formula  symmetry  case  theory  remark  result  expt.
BaCuAs (barium copper arsenide)  P-6m2, hexagonal  -  vdW-DF2  -  lowest optical phonon at the zone centre (negative if imaginary) 83.62 cm⁻¹  -
Ag2GeSe2S  Cmc21, orthorhombic  -  r2SCAN+rVV10  -  energy above hull 31 meV/atom; cohesive energy 3.37 eV/atom; density 5.54 g/cm³  -
YFe4As2  P42/mnm  -  r2SCAN with spin–orbit coupling  -  spin magnetisation 1.15 T  -
Sc2HfRh4Zn intermetallic  R-3m, rhombohedral  -  r²SCAN  -  interband ε2 (3 eV) 11; interband ε2 (5 eV) 16  -
NbO2  Pbca  -  r²SCAN  doubtful: the cell is unstable against strain in DFT  bulk modulus 249 GPa  NbO2 (distorted rutile (alpha), I41/a): bulk modulus 236 GPa (single crystal, ultrasonic measurements)
RhPSe  P213  F on Se's site  r2SCAN with HSE06 band edges  -  unpaired electrons (charge +1) 0.00; unpaired electrons (charge 0) 1  -
Cu3PdO4 (copper palladium oxide)  Fmmm, orthorhombic  -  r2SCAN+U  -  shear modulus 31 GPa; Young's modulus 88 GPa  -
BaZn2(SeO3)2Cl2  R-3m  -  r²SCAN  -  quadrupole coupling size (Cl) 23.8 MHz; highest NQR line (Cl) 11.9 MHz; field gradient Vzz (O) 13.1 ×10²¹ V/m²; field gradient's asymmetry (O) 0.25; quadrupole coupling size (O) 8.13 MHz; highest NQR line (O) 2.41 MHz  -
Mg2TaN3 (magnesium tantalum nitride)  C2/c, monoclinic  conduction-band electrons  r2SCAN with spin–orbit coupling  -  Seebeck coefficient at 900 K (doping 1e+18 per cm³) -658 μV/K; Seebeck coefficient at 900 K (doping 1e+19 per cm³) -460 μV/K; Seebeck coefficient at 900 K (doping 1e+20 per cm³) -266 μV/K; Seebeck coefficient at 900 K (doping 1e+21 per cm³) -101 μV/K  -
Fe2Pt2Pd5 intermetallic  C2/m, monoclinic  (100) facet, 8.2 Å film  HISS  doubtful: it includes the strain energy of another functional's geometry  surface energy 1.46 J/m²  -
L21 Co2FeAl(111) grown on rhombohedral CdCl2(0001)  -  -  r2SCAN+rVV10  -  shortest distance across 2.33 Å; interface dipole -0.0878 eV  -
YAuSnTe3 (yttrium gold tin telluride)  P21/m, monoclinic  -  r2SCAN+rVV10  -  field gradient Vzz (Y) -1.24 ×10²¹ V/m²; field gradient's asymmetry (Y) 0.82; field gradient Vzz (Sn) -6.68 ×10²¹ V/m²; field gradient's asymmetry (Sn) 0.68  -
Sc2Al3Ge (scandium aluminum germanide)  R-3m, rhombohedral  -  r²SCAN  -  states at the Fermi level per eV per atom of its element (Sc 3d) 0.59; states at the Fermi level per eV per atom of its element (Al 3p) 0.055; states at the Fermi level per eV per atom of its element (Ge 4s) 0.027; states at the Fermi level per eV per atom of its element (Ge 4p) 0.097  -
Cmcm Pd3S(001) on P63/mmc Er(10-10)  -  -  r2SCAN+rVV10  -  work of separation 4.48 J/m²; shortest distance across 2.60 Å  -
Ba2UCmO6  Fm-3m, cubic  -  r2SCAN+U  -  other spins edge below the valence band top 1.44 eV; other spins edge above the conduction band bottom 0.22 eV  -
LaYMg14 intermetallic  Amm2, orthorhombic  -  r²SCAN  -  electrons per atom (filled shells, La 5d) 3.6; band centre from the Fermi level (filled shells, La 5d) -1.21 eV; electrons per atom (filled shells, La 4f) 0.1; band centre from the Fermi level (filled shells, La 4f) -0.85 eV; electrons per atom (filled shells, Y 4d) 2.7; band centre from the Fermi level (filled shells, Y 4d) -1.20 eV  -
Sc2Au2Ga  P4/mbm  -  r²SCAN  -  electrons per atom (filled shells, Sc 3d) 1.9; band centre from the Fermi level (filled shells, Sc 3d) -2.40 eV; electrons per atom (filled shells, Au 5d) 9.5; band centre from the Fermi level (filled shells, Au 5d) -5.42 eV; electrons per atom (filled shells, Ga 4s) 1.4; band centre from the Fermi level (filled shells, Ga 4s) -6.14 eV  -
SrCuAu4Zn2 intermetallic  R-3m, rhombohedral  -  r²SCAN  -  states at Fermi level with spin-orbit coupling 0.34 per eV per atom  -
TlIn2NpBr6  R3  -  r2SCAN+rVV10  -  magnetisation 0.13 T  -
Al(SO4)(OH)  C2/c, monoclinic  -  r²SCAN  -  bulk over shear modulus 1.51; longitudinal sound speed 7.47 km/s; transverse sound speed 4.43 km/s; mean sound speed 4.91 km/s; Debye temperature 688 K; minimum lattice thermal conductivity 2.0 W/(m K)  -
Li2In2SiSe6  Cc, monoclinic  on the r2SCAN+rVV10 structure  r2SCANh  -  calculated least direct gap 2.53 eV  band gap 2.54 eV (powder)
ordered In0.5Al0.5N  Cm, monoclinic  B at the Al position (BAl) (site 2 of 3), 1 in 8  DD-r2SCANH  -  calculated widest gap near the Fermi level 2.735 eV; calculated gap between filled and empty levels 2.735 eV  In0.5Al0.5N (alloy, wurtzite, P63mc): optical gap 2.56 eV (film, sputtered on sapphire, degenerate n-type 10^20-10^21 cm-3, Burstein-Moss shifted)
Zr2In intermetallic  C2/m, monoclinic  -  r²SCAN  -  electrons per atom (filled shells, Zr 4d) 3.0; band centre from the Fermi level (filled shells, Zr 4d) -1.49 eV; electrons per atom (filled shells, In 5s) 1.1; band centre from the Fermi level (filled shells, In 5s) -6.10 eV; electrons per atom (filled shells, In 5p) 2.3; band centre from the Fermi level (filled shells, In 5p) -2.56 eV  -
Ti6C3N2  C2/m  -  WC  -  density of states within about 0.4 eV of the Fermi level 0.359 states/eV per atom  -